According to r2SCAN, AgAl3 (space group I4/mmm) has a phonon-limited resistivity at 300 K of 6.0 μΩ cm.
At the r2SCAN level, bcc W (biaxial ε∥ = -2%, (001) plane) shows a phonon-limited resistivity at 300 K of 4.9 μΩ cm. Experiment gives unstrained W (bcc, Im-3m) a resistivity of 5.65 μΩ cm (293 K).
At the PBEsol level, HfZr2AlN4 (space group I-4m2) shows a phonon-limited resistivity at 300 K of 15.1 μΩ cm.
According to PBEsol, In (space group I4/mmm) (+3% uniaxial strain along [100], other dimensions held) has a phonon-limited resistivity at 300 K of 9.6 μΩ cm. Experiment gives unstrained In (I4/mmm) a resistivity of 8.37 μΩ cm (293 K, handbook value).
According to r2SCAN, rock-salt LaS (space group Fm-3m) (biaxial ε∥ = +1%, (001) plane) has a phonon-limited resistivity at 300 K of 18.8 μΩ cm. Experimentally, unstrained LaS (Fm-3m) has a resistivity of 25 μΩ cm (295 K).
According to PBEsol, Ti3Ta3Al2 (space group R32) (remark: doubtful) has a phonon-limited resistivity at 300 K of 133.5 μΩ cm.
At the r2SCAN level, hexagonal NiSe shows a phonon-limited resistivity at 300 K of 31.1 μΩ cm.
At the PBEsol level, ReGa (space group P63/mmc) shows a phonon-limited resistivity at 300 K of 44.0 μΩ cm.
At the PBEsol level, HfTiCN (space group P4/mmm) (keeping the HfZrCN lattice) shows a phonon-limited resistivity at 300 K of 29.7 μΩ cm.
According to PBEsol, Ti2InC MAX phase (at 10 GPa) has a phonon-limited resistivity at 300 K of 9.9 μΩ cm. Experiment gives Ti2InC (P63/mmc) at ambient pressure a resistivity of 20 μΩ cm (polycrystal, 295 K).
According to PBEsol, L12 Au3Pd (space group Pm-3m) has a phonon-limited resistivity at 300 K of 2.5 μΩ cm.
At the r2SCAN level, Sc2PtAuSb2 (space group P-4m2) shows a phonon-limited resistivity at 300 K of 122.7 μΩ cm.
According to r2SCAN, fcc Cu has a phonon-limited resistivity at 300 K of 1.7 μΩ cm. When Cu (Fm-3m) is measured, the resistivity is 1.67 μΩ cm (fcc, 293 K).
According to r2SCAN, CsCl-type YAu has a phonon-limited resistivity at 300 K of 26.3 μΩ cm.
According to PBEsol, TaCoNiAl (space group P4mm) has a phonon-limited resistivity at 300 K of 20.0 μΩ cm.
According to PBEsol, SrCd (space group Pm-3m) has a phonon-limited resistivity at 300 K of 20.4 μΩ cm.
According to PBEsol, AuCu3-type YIn3 (space group Pm-3m) (keeping the YSn3 lattice) has a phonon-limited resistivity at 300 K of 15.1 μΩ cm. As measured, unstrained YIn3 (Pm-3m) has a resistivity of 8 μΩ cm (single crystal, 295 K, four-wire resistance).
According to PBEsol, ZrWC2 (space group P-6m2) has a phonon-limited resistivity at 300 K of 23.4 μΩ cm.
According to PBEsol, B2 CoAl (space group Pm-3m) ([001] axis strained uniaxially by +2%) has a phonon-limited resistivity at 300 K of 4.5 μΩ cm. Experimentally, unstrained CoAl (Pm-3m) has a resistivity of 14 μΩ cm (295 K).
At the PBEsol level, ScGaAl2 (space group P4/mmm) shows a phonon-limited resistivity at 300 K of 8.2 μΩ cm.
According to PBEsol, HfTaC2 (space group P4/mmm) has a phonon-limited resistivity at 300 K of 15.0 μΩ cm.
According to PBEsol, gamma-VH2 (space group Fm-3m) (-1.5% biaxial strain in the (001) plane) has a phonon-limited resistivity at 300 K of 11.7 μΩ cm.
At the PBEsol level, NiAgAl (space group I4mm) shows a phonon-limited resistivity at 300 K of 7.6 μΩ cm.
According to PBEsol, HfAg (space group P4/nmm) has a phonon-limited resistivity at 300 K of 14.5 μΩ cm.
At the PBEsol level, Hf2CSn MAX phase (space group P63/mmc) shows a phonon-limited resistivity at 300 K of 15.1 μΩ cm.
At the r2SCAN level, AlB2-type LuB2 shows a phonon-limited resistivity at 300 K of 10.2 μΩ cm.
According to PBEsol, hcp Mg has a phonon-limited resistivity at 300 K of 3.8 μΩ cm. Measurements on it find a resistivity of 4.35 μΩ cm (hcp, 293 K, given as conductivity).
According to PBEsol, LuAl3 (space group Pm-3m) (keeping the ScAl3 lattice) has a phonon-limited resistivity at 300 K of 5.6 μΩ cm.
According to r2SCAN, bcc Mo has a phonon-limited resistivity at 300 K of 5.4 μΩ cm. When it is measured, the resistivity is 5.2 μΩ cm (bulk).
According to PBEsol, fcc NbH2 ([001] axis strained uniaxially by -2.4%) has a phonon-limited resistivity at 300 K of 11.5 μΩ cm.
According to PBEsol, Nb2AlC MAX phase (space group P63/mmc) (+2.4% uniaxial strain along [0001]) has a phonon-limited resistivity at 300 K of 15.9 μΩ cm. When unstrained Nb2AlC (P63/mmc) is measured, the resistivity is 29.4 μΩ cm (ceramic).
According to r2SCAN, purple plague (AuAl2) has a phonon-limited resistivity at 300 K of 6.0 μΩ cm. In experiments on it, the resistivity is 8 μΩ cm.